Formula	Symmetry	System	Theory	Volume [Å³/atom]	measured
Hg3O2Cl2	P2_1/c	-	DFT-PBE	21.0	volume = 19.60 Å³/atom (diffraction)
SnHfO4	I4_1/amd	-	DFT-r2SCAN	12.9	-
layered lithium cobalt oxide	R-3m	(0001) in-plane biaxial strain of -1.2%	PET-OMat-S (machine-learned potential)	8.0	unstrained LiCoO2 (R-3m): volume = 8.04 Å³/atom (298 K, diffraction)
Mn2LaRaO6	P4/mmm	-	DFT-r2SCAN	12.2	-
KCaSb	F-43m	-	DFT-r2SCAN	39.0	-
rock-salt hafnium nitride	Fm-3m	-	DFT-PBEsol	11.4	volume = 11.53 Å³/atom (diffraction)
Li3Sb (lithium antimonide)	Fm-3m	-	DFT-PBE	17.6	volume = 17.75 Å³/atom (diffraction)
ScLuP2O8	I-4m2	-	DFT-PBEsol	11.0	-
Pt2Na3KAs4	Amm2	-	DFT-r2SCAN	23.6	-
Ga2LiKCs4F12	R-3m	-	DFT-r2SCAN	17.6	-
InBNP	R3m	-	DFT-PBEsol	13.7	-
Ag3Ta3O6(BO3)2	P-62m	-	DFT-r2SCAN	12.6	-
MgCdS2	P3m1	-	PET-MAD-S 1.6 (machine-learned potential)	24.0	-
GaAs (gallium arsenide)	-	-	DFT (LDA)	22.3	volume = 22.59 Å³/atom (diffraction)
SnP3 (tin triphosphide)	R-3m	-	WC	20.5	volume = 20.65 Å³/atom (diffraction)
calcium carbide-I	-	-	DFT (LDA)	14.8	CaC2 (P-1): volume = 16.32 Å³/atom (diffraction)